Experiment gives H3C2SClO (Pnma, 32 atoms per cell, 150 K, diffraction) a volume of the conventional unit cell of 461.5 Å³.

Experiments find that C14H16N6NiO4S2 (P-1, Z = 1, 123 K, diffraction) has a volume of the conventional unit cell of 476.2 Å³.

Experiment gives La2IrIn8 (P4/mmm, Z = 1, powder X-ray diffraction of In-flux-grown crystals) a volume of the conventional unit cell of 273.4 Å³.

Experiments find that YBi (Fm-3m, Z = 4) has a volume of the conventional unit cell of 245.4 Å³.

Experiment gives AlAs (zincblende, F-43m, Z = 4, 298 K) a volume of the conventional unit cell of 181.4 Å³.

Experiments find that KAg2AsO4 (I-42m, Z = 2, 293 K, diffraction) has a volume of the conventional unit cell of 246.8 Å³.

Experiments find that SnO2 (P42/mnm, 6 atoms per cell, diffraction) has a volume of the conventional unit cell of 71.53 Å³.

Experiment gives SmV2IO9 (Pbcm, Z = 4, 100 K, diffraction) a volume of the conventional unit cell of 713.9 Å³.

Experiments find that Sr2ZnGe2S6O (P-421m, Z = 2, 295 K, powder X-ray diffraction) has a volume of the conventional unit cell of 550.1 Å³.

Experiments find that K2PdBr4 (P4/mmm, 7 atoms per cell) has a volume of the conventional unit cell of 235.3 Å³.

Experiment gives CeRu2Si2 (ThCr2Si2 type, I4/mmm, Z = 2) a volume of the conventional unit cell of 171.9 Å³.

Experiments find that LuCoO3 (Pnma, Z = 4, diffraction) has a volume of the conventional unit cell of 200.1 Å³.

Experiment gives Ti3Al (DO19, P63/mmc, Z = 2) a volume of the conventional unit cell of 134 Å³.

Experiment gives PrAlH6 (R-3m, hexagonal axes, 24 atoms per cell, powder, diffraction refinement) a volume of the conventional unit cell of 221.1 Å³.

Experiment gives FeSi (B20 cubic chiral, P213, 8 atoms per cell, single crystal, 300 K, single-crystal X-ray diffraction) a volume of the conventional unit cell of 90.28 Å³.

Experiment gives NdN (Fm-3m, 8 atoms per cell, diffraction) a volume of the conventional unit cell of 132.7 Å³.

Experiment gives Re3N (P-6m2, Z = 1) a volume of the conventional unit cell of 48.94 Å³.

Experiments find that UPt2Ge2 (CaBe2Ge2 type, P4/nmm, Z = 2) has a volume of the conventional unit cell of 182.8 Å³.

Experiments find that PrMn2 (MgZn2 type (C14), P63/mmc, Z = 4) has a volume of the conventional unit cell of 249.7 Å³.

Experiments find that Fe7Mo6 (R-3m, hexagonal axes, 39 atoms per cell, diffraction) has a volume of the conventional unit cell of 504.7 Å³.

Experiment gives SnP3 (R-3m, hexagonal axes, Z = 6, diffraction) a volume of the conventional unit cell of 495.6 Å³.

Experiments find that MgFe2O4 (spinel, Fd-3m, Z = 8, low-temperature form) has a volume of the conventional unit cell of 587.4 Å³.

Experiments find that Al2Dy3 (Al2Zr3 type, P42/mnm, Z = 4) has a volume of the conventional unit cell of 503.3 Å³.

Experiment gives Pr2Mn3Cu9P7 (P-6, 21 atoms per cell, 173 K, diffraction) a volume of the conventional unit cell of 310.3 Å³.